Calculated properties

r2SCAN+rVV10 run on VCl2 in Fd-3m finished: density = 3.19 g/cm³, energy above competing phases = -190 meV/atom, cohesive energy = 4.29 eV/atom; vs experimental value: VCl2 (P-3m1): cohesive energy 3.98 eV per atom (heats of formation); VCl2 (hexagonal, P-3m1): density 3.09 g/cm³
r2SCAN+U run on LiMnFe2O4 in P-1, triclinic finished: formation energy = -1.80 eV/atom
PET-MAD-S 1.6+D3(BJ) (machine-learned potential) run on Sb2SeTe2 in R3m, rhombohedral, 2D form, 3L finished: cleavage energy = 0.39 J/m2
r2SCAN+rVV10 run on ε-titanium hydride, at 12 GPa finished: volume = 6.6 Å³/atom; vs experimental value: TiH2 (I4/mmm) at ambient pressure: volume 7.25 Å³/atom (diffraction)
VASP (PBEsol with hybrid band edges) run on (Mg, Te) co-doped GaAs–15% GaP (10^18.85 cm⁻³ Mg, 10^18.8 cm⁻³ Te) annealed at 475 °C after growth at 1000 °C in 10^−1 bar of hydrogen at anion share 0.5 finished: log10 of the holes per cm³ = 17.86, log10 of the solubility per cm³ = 19.19, supersaturation = -0.158 eV
an optimally tuned hybrid with spin-orbit coupling run on LuAgSe2 in R-3m, rhombohedral finished: computed band gap = 2.80 eV
r2SCAN run on AgAuI2 in P-4m2, tetragonal finished: computed band gap = 0.82 eV
r2SCAN run on CaRhH in P4/mmm, tetragonal finished: net magnetic moment = 0.00 μB/atom
a learned potential, quasi-harmonic to first order, on a structure that the potential relaxed and DFT didn't run on GdCo3B2 in P6/mmm, hexagonal finished: mean linear thermal expansion at 300 K by a learned potential = 8.7 10⁻⁶/K, mean Grüneisen parameter at 300 K by a learned potential = 1.61, thermal pressure coefficient at 300 K by a learned potential = 5.08 MPa/K, thermal expansion along a at 300 K by a learned potential = 3.4 10⁻⁶/K, thermal expansion along b at 300 K by a learned potential = 3.4 10⁻⁶/K, thermal expansion along c at 300 K by a learned potential = 19.5 10⁻⁶/K
r2SCAN+rVV10 run on K2SrBe2F8 in R-3m, rhombohedral finished: lowest optical vibration at Γ = -63 cm⁻¹, highest vibration at Γ, with the longitudinal shift = 917 cm⁻¹
r2SCAN run on Y2B3C2 in Cmmm, orthorhombic finished: density = 4.59 g/cm³, energy above competing phases = 2 meV/atom, states at Fermi level = 0.29 per eV per atom
HSE06@PBE run on GeSi3 in P3m1, trigonal, biaxially strained by -2% in the (0001) plane finished: computed band gap = 0.87 eV